DFT results

We ran DFT-r2SCAN on intermetallic Li2CuGa (#129) and found that its volume is 13.8 Å³/atom. We ran DFT-PBE on AlZr2Te2 (I4/mmm) and found that its volume is 24.0 Å³/atom. When half-Heusler MgNaP is calculated with DFT-r2SCAN, the volume is 21.1 Å³/atom. We ran r²SCAN+U on the bismuth cobalt oxide BiCoO3 (#54) and found that its volume is 13.8 Å³/atom. Measurements on NaOCN (R3m) find a volume of 13.93 Å³/atom (diffraction). When NaOCN (#160) is calculated with DFT-r2SCAN, the volume is 13.8 Å³/atom. We ran PET-MAD-S 1.6 (machine-learned potential) on ordered AlP0.75Sb0.25 (#38) and found that its volume is 22.6 Å³/atom. We ran r²SCAN+rVV10 on the cesium sodium silver chloride Cs2NaAgCl6 (#225) and found that its volume is 28.0 Å³/atom. In the lab, Hf (P63/mmc) shows a volume of 22.35 Å³/atom (diffraction). When Hf (#229) is calculated with optB86b-vdW, the volume is 21.6 Å³/atom. When PSBr (Ama2) is calculated with optB86b-vdW, the volume is 28.2 Å³/atom. We ran DFT-r2SCAN on the manganese cobalt silicide Mn3Co2Si3 (#193) and found that its volume is 11.9 Å³/atom. When HgTe (F-43m) is measured, the volume is 33.50 Å³/atom (diffraction). When zinc-blende HgTe is calculated with DFT-PBEsol, the volume is 34.6 Å³/atom. Experiment gives CsAu (Pm-3m) a volume of 38.60 Å³/atom (293 K, diffraction). We ran DFT-PBEsol on intermetallic CsAu (#221) and found that its volume is 35.7 Å³/atom. When the calcium zinc oxide CaZnO2 (#141) is calculated with DFT-r2SCAN, the volume is 11.9 Å³/atom. We ran r²SCAN+rVV10 on the lithium tin sulfide LiSnS2 (#164) and found that its volume is 19.4 Å³/atom. In experiments on SiC (R3m), the volume is 10.36 Å³/atom (diffraction). We ran PET-OMAD-S (machine-learned potential) on SiC (#156) and found that its volume is 10.7 Å³/atom. When GaBP2 (#115) (-1.5% (001) biaxial strain) is calculated with PET-MAD-S 1.6 (machine-learned potential), the volume is 15.3 Å³/atom. We ran DFT-r2SCAN on intermetallic Ti6Ag2Zn (#139) (non-spin-polarized) and found that its volume is 16.7 Å³/atom. When V2OBr4 (#12) is calculated with r²SCAN+U+rVV10, the volume is 23.5 Å³/atom. When ordered Sn0.25Si0.75 (#156) (-2.4% (0001) biaxial strain) is calculated with DFT-PBEsol, the volume is 22.4 Å³/atom. We ran DFT-r2SCAN on cubic ZrMgF6 and found that its volume is 15.8 Å³/atom. Experiment gives unstrained MgS (Fm-3m) a volume of 17.61 Å³/atom (diffraction). We ran SevenNet-0 (machine-learned potential) on rock-salt MgS (Fm-3m) (+1% uniaxial strain along [001]) and found that its volume is 17.9 Å³/atom. We ran DFT-r2SCAN on HfFeSn (F-43m) and found that its volume is 20.1 Å³/atom. We ran DFT-PBE on NbO2I (#62) and found that its volume is 21.7 Å³/atom. Experimentally, PbBr2 (Pnma) has a volume of 30.34 Å³/atom (diffraction). When the lead bromide PbBr2 (#225) is calculated with RPBE, the volume is 36.1 Å³/atom. When NaCo4Se4 (Cmmm) is calculated with DFT-r2SCAN, the volume is 21.1 Å³/atom. We ran r²SCAN+U on the iron molybdenum oxide Fe2MoO4 (#74) and found that its volume is 11.7 Å³/atom. Measurements on Rb2S (Fm-3m) at ambient pressure find a volume of 37.31 Å³/atom (diffraction). When antifluorite Rb2S (#225) (at 6 gigapascals) is calculated with DFT-PBEsol, the volume is 30.4 Å³/atom. When Heusler AlNi2Sc is calculated with DFT-PBE, the volume is 13.9 Å³/atom. We ran DFT-r2SCAN on NaCaSb (F-43m) and found that its volume is 33.2 Å³/atom. We ran DFT-r2SCAN on Li4Ca3O8B2 (#12) and found that its volume is 10.9 Å³/atom. We ran DFT-r2SCAN on tavorite-type LiVPO5H and found that its volume is 9.7 Å³/atom. When the lithium lead antimonide LiPbSb (#216) is calculated with DFT-r2SCAN, the volume is 25.8 Å³/atom.